Simulation summary

Crystal & Symmetry & Case & experiment & Method & Remark & Result \\
\hline
tetragonal MgBaGe & P4/nmm & - & density = 4.56 g/cm³ (anti-PbFCl type, from cell volume, X-ray) & DFT-r2SCAN & - & density 4.51 g/cm³; energy above competing phases -102 meV/atom; cohesive energy 3.19 eV/atom; states at Fermi level 0.08 per eV per atom \\
orthorhombic Cu$_{2}$BaSe$_{2}$ & Pnma & temperature: 300 & volume = 21.75 Å³/atom (diffraction) & self-consistent phonons (a learned potential corrected by r2SCAN, on DFT's structure as the potential relaxed it when warm) & - & lowest static frequency in the superlattice at 300 K by SCPH in a potential corrected to r2SCAN 28 cm⁻¹; static frequency of the softest mode that doubles the cell at 300 K by SCPH in a potential corrected to r2SCAN 28 cm⁻¹; static frequency of the lowest optical mode at Γ at 300 K by SCPH in a potential corrected to r2SCAN 41 cm⁻¹; anharmonicity σ at 300 K by SCPH in a potential corrected to r2SCAN 0.38; volume at 300 K by SCPH in a potential corrected to r2SCAN 22.10 Å³ per atom; vibrational free energy at 300 K by SCPH in a potential corrected to r2SCAN -51.4 meV per atom \\
tetragonal lanthanum nickel borocarbide & I4/mmm & - & - & PET-OMat-S (machine-learned potential) & - & volume 11.7 Å³/atom \\
rhombohedral Co$_{3}$Mg$_{2}$Si & R-3m & - & - & DFT-r2SCAN & - & density 5.30 g/cm³; energy above competing phases -27 meV/atom; cohesive energy 3.91 eV/atom; states at Fermi level 0.56 per eV per atom \\
AlBPSb & P3m1 & - & - & DFT-r2SCAN & - & mean electron effective mass 0.27 m_e \\
cubic PbAgLi$_{2}$ & F-43m & - & volume = 18.61 Å³/atom (diffraction) & DFT-r2SCAN & - & volume 18.8 Å³/atom \\
trigonal Fe$_{2}$Ba$_{3}$TeO$_{9}$ & P-3m1 & element: Fe & - & PET-OMat, harmonic, on a structure that the potential relaxed and DFT didn't & - & lowest optical phonon at Γ (negative if imaginary) by a learned potential 90 cm⁻¹; highest phonon at Γ without the LO shift by a learned potential 700 cm⁻¹; lowest phonon among the waves that double the cell (negative if imaginary) by a learned potential 49 cm⁻¹; most imaginary phonon (negative, or 0 if there is none) by a learned potential 0 cm⁻¹; top of the phonon spectrum by a learned potential 703 cm⁻¹; mean phonon frequency by a learned potential 282 cm⁻¹ \\
tetragonal RuCaO$_{2}$Se & P4/mmm & fixed CaRuO$_{2}$S cell & - & DFT-PBE & - & mean distance to the nearest neighbour 2.213 Å; mean distance from the Se site to its 6 nearest neighbours 2.665 Å \\
monoclinic ordered Bi$_{2}$Se$_{2.5}$Te$_{0.5}$ & C2/m & 2D sheet, 2L & - & HSE06@PBE & - & surface ionization energy 5.74 eV \\
trigonal Bi$_{2}$Ba$_{3}$TeO$_{9}$ & P-3c1 & - & - & DFT-r2SCAN & - & formation energy -2.10 eV/atom \\
HgCdAsBr & I212121 & - & - & DFT-r2SCAN & - & net magnetic moment 0.00 μB/atom \\
Al & Fm-3m & - & volume = 16.41 Å³/atom (diffraction) & DFT (LDA) & - & volume 15.8 Å³/atom \\
rhombohedral Sn$_{2}$MgAs$_{2}$ & R-3m & - & - & DFT-r2SCAN & - & volume 24.1 Å³/atom \\
orthorhombic GaNaK$_{2}$As$_{2}$ & Ibam & - & density = 3.25 g/cm³ (X-ray density) & DFT-r2SCAN & - & density 3.25 g/cm³; cohesive energy 2.54 eV/atom \\
Mg3BeSe4 & P-43m & - & - & r2SCAN+rVV10 & - & theoretical band gap 3.35 eV \\
tetragonal Co$_{8}$LaSi$_{5}$ & I4/mcm & - & - & DFT-r2SCAN & - & formation energy -0.41 eV/atom \\
TaWMoRh & F-43m & - & - & MACE-MPA-0 (machine-learned potential) & - & shear modulus (Hill average) 54.93 GPa; Young's modulus (Hill average) 155.1 GPa; elastic constant C11 328.4 GPa; elastic constant C12 272.9 GPa; elastic constant C44 86.55 GPa; Poisson's ratio (Hill average) 0.411 \\
tetragonal CoTiNbSi$_{2}$ & I-4m2 & - & - & PET-OMat-S (machine-learned potential) & - & shear modulus (Hill average) 68.43 GPa; Young's modulus (Hill average) 181.0 GPa; elastic constant C11 268.3 GPa; elastic constant C12 117.2 GPa; elastic constant C13 107.2 GPa; elastic constant C33 333.5 GPa \\
cubic Mn$_{3}$GeS$_{4}$ & Pm-3m & - & - & DFT-r2SCAN & - & largest atomic moment 4.32 μB; magnetisation 0.00 T; lead of parallel spins over the best other order -106 meV per magnetic atom \\
spinel Rh$_{2}$CdO$_{4}$ & - & - & - & DFT-PBE & doubtful & static dielectric constant 13.2 \\
tetragonal CuAgBaGeS$_{4}$ & I-4 & - & - & DFT-r2SCAN & - & formation energy -0.93 eV/atom \\
α-lanthanum dicarbide & - & - & - & DFT-r2SCAN & - & resistivity times mean free path, ρλ (in the basal plane) 14.97 10⁻¹⁶ Ω m²; resistivity times mean free path, ρλ (along c) 9.821 10⁻¹⁶ Ω m² \\
cubic NbTl$_{3}$O$_{4}$ & I-43m & - & - & DFT-r2SCAN & - & volume 20.2 Å³/atom \\
Ba3(AsO4)2 & R-3m & gap: HSE06, wavelength: 589, thickness: 500 & - & r2SCAN with independent particles and HSE06's gap, at long wavelengths & - & long-wave refractive index by independent particles 1.79; long-wave birefringence by independent particles 0.013 \\
rhombohedral HgBaO$_{2}$ & R-3m & under biaxial strain of -0.5% in the (0001) plane & - & PBE0@PBE & - & theoretical band gap 4.65 eV \\
Li2Ti2CO2 & R-3m & - & - & r2SCAN, harmonic & - & lowest optical phonon at Γ (negative if imaginary) by r2SCAN 229 cm⁻¹; highest phonon at Γ without the LO shift by r2SCAN 687 cm⁻¹; lowest phonon among the waves that double the cell (negative if imaginary) by r2SCAN 89 cm⁻¹; most imaginary phonon (negative, or 0 if there is none) by r2SCAN 0 cm⁻¹; top of the phonon spectrum by r2SCAN 691 cm⁻¹; mean phonon frequency by r2SCAN 429 cm⁻¹ \\
orthorhombic aluminum monoxycarbide & Pna2$_{1}$ & - & Al2CO (wurtzite, P63mc): density = 3.09 g/cm³ (X-ray density) & DFT-r2SCAN & - & density 3.06 g/cm³; energy above competing phases 81 meV/atom; cohesive energy 5.84 eV/atom \\
cubic boron nitride & - & under biaxial strain of +1% in the (111) plane & unstrained BN (F-43m): volume = 5.91 Å³/atom (diffraction) & DFT-r2SCAN & - & volume 6.0 Å³/atom \\
Ta2Br5Cl3 & Cm & - & - & PBE+D3(BJ) & doubtful & static dielectric constant 7.0 \\
orthorhombic silver copper sulfide & Cmcm & - & AgCuS (room-temperature orthorhombic (beta), Cmc21): band gap = 0.9 eV (optical diffuse reflectance) & DFT-HSE06 & - & theoretical band gap 1.11 eV \\
PbGaGeH & P3m1 & - & - & rSCAN & - & density of states within about 0.2 eV of the Fermi level 0.164 states/eV per atom; mean Fermi velocity 5.858 10⁵ m/s \\
tetragonal Zr$_{4}$Sm$_{2}$Sr$_{3}$F$_{28}$ & I-42m & - & - & PBE0 & - & density 4.38 g/cm³; energy above competing phases 46 meV/atom \\